Calculated properties

Calculations on CeTh$_{2}$PuS$_{4}$ (space group P2/m) with hybrid DFT (HSE06) yield a calculated VBM–CBM gap of 0.00 eV.
With DFT-PBEsol, we obtain for Sm$_{4}$GaSbS$_{9}$ (space group Aea2) a lattice parameter a of 13.546 Å and a c-axis length of 14.144 Å. Measurements on it find a = 13.64, b = 13.983, c = 14.166 Å (293 K, diffraction, on the paper's own axes).
With DFT (r2SCAN), we obtain for TiNb$_{5}$Co$_{6}$ (space group Immm) a magnetic polarization J of 0.71 T and a spin polarization ratio at the Fermi level of 45 %.
Calculations on BaMg6Au3 (space group P21/m) with DFT (r2SCAN) yield an average Bader volume per Ba atom of 30.2 Å3, an average Bader volume per Mg atom of 9.9 Å3 and an average Bader volume per Au atom of 48.4 Å3.
With hybrid DFT (HSE06), we obtain for Ba2GeBi2 (space group P21/c) a calculated direct band gap of 0.65 eV, a calculated electronic band gap E$_{g}$ with SOC included of 0.29 eV and a calculated lowest direct bandgap including spin-orbit interaction of 0.47 eV.
Calculations on SrVSiO$_{5}$ (space group C2/c) with hybrid DFT (HSE06) yield a calculated direct band gap of 2.38 eV.
With DFT (r2SCAN), we obtain for Ir2HfGa (space group P4/mmm) an EFG asymmetry (Hf) of 0.00, a Ga-site V$_{zz}$ of 2.47 ×10²¹ V/m² and an EFG asymmetry (Ga) of 0.00.
With DFT (r2SCAN), we obtain for Sr$_{7}$Bi$_{3}$O$_{2}$ (space group I4/mmm) a total magnetic moment per atom of 0.00 Bohr magnetons per atom.